Crystal; Space group; System; Theory; Result; expt.
NaLi2Sb; Imm2, orthorhombic; -; r2SCAN; "high-frequency dielectric constant ε∞ 8.02; lowest zone-center optical phonon frequency 21 cm^-1; highest Γ-point phonon frequency including LO–TO splitting 354 cm^-1; mean wavenumber of the polar vibrational modes 28 cm^-1"; -
ZrSiS; P4/nmm, tetragonal; -; r2SCAN; "density 4.90 g/cm3; energy relative to competing phases -101 meV/atom; cohesive energy per atom 5.79 eV/atom; DOS at the Fermi level 0.12 per eV per atom"; density = 4.96 g/cm³ (tetragonal, calculated from X-ray cell)
ordered In0.5Al0.5P; P-4m2, tetragonal; -; PBEsol; "elastic constant C33 106.9 GPa; elastic constant C44 49.61 GPa; Voigt-Reuss-Hill Poisson ratio ν_VRH 0.287; empirical-model Hv 5.730 GPa; speed of sound (longitudinal, polycrystalline) 5.845 km/s; speed of sound (shear waves, polycrystal) 3.195 km/s"; -
HfSiC2; P3m1; +1% uniaxial strain along [1-100]; PBE; computed bandgap 1.36 eV; -
Lu2Bi2Hf3S12; C2/m, monoclinic; -; r2SCAN+rVV10; cell volume per atom 25.0 A^3/atom; -
ScInAlN3; P3m1, trigonal; -; PBEsol; "density 5.932 g/cm3; average nearest-neighbor distance 2.169 angstrom; unit-cell parameter a 3.119 angstrom; c lattice constant 7.601 angstrom; mean bond length between the Al site and its 6 nearest neighbours 2.118 angstrom"; -
ZrTiN2I2; Pmm2, orthorhombic; 2D sheet, 1-layer; MACE-MPA-0+D3(BJ) (machine-learned potential); energy of cleavage 0.30 J/m²; -
CsCr2F6; P2_12_12_1, orthorhombic; -; r2SCAN+U; density 3.58 g/cm3; -
KLiTe; P4/nmm; -1% uniaxial strain along [001]; vdW-DF-cx; cell volume per atom 29.6 A^3/atom; unstrained KLiTe (P4/nmm): volume = 30.12 Å³/atom (diffraction)
CsFeTiO4; Pmma, orthorhombic; -; r2SCAN+U; magnetization M 0.00 μ_B/atom; -
ScGe2SbTe5; P3m1, trigonal; [1-100] axis strained uniaxially by +1.6%; LDA; cell volume per atom 28.2 A^3/atom; -
Tl3Bi2Br9; P-3m1, trigonal; -; PBE; magnetization M 0.00 μ_B/atom; -
As; Cmce, orthorhombic; 2D sheet, 3-layer slab; LDA; computed bandgap 0.00 eV; bulk As (black arsenic, Cmce): band gap = 0.3 eV (direct, bulk)
Bi2Sb2Te3; R-3m; temperature: 300; scattering in proportion to the density of states in r2SCAN with spin-orbit coupling; S (undoped, T = 300 K, τ⁻¹ ∝ DOS) 142 μV K⁻¹; -
3C-SiC; F-43m; +2% uniaxial strain along [110], other dimensions held; GW (G₀W₀@PBE); computed smallest direct gap 5.390 eV; unstrained SiC (3C, F-43m): smallest direct gap = 6.0 eV (298 K)
Cs2PbF6; P-62m, hexagonal; -; HSEsol; "computed minimum vertical gap between the valence and conduction bands 4.29 eV; density 6.33 g/cm3; energy relative to competing phases 142 meV/atom"; -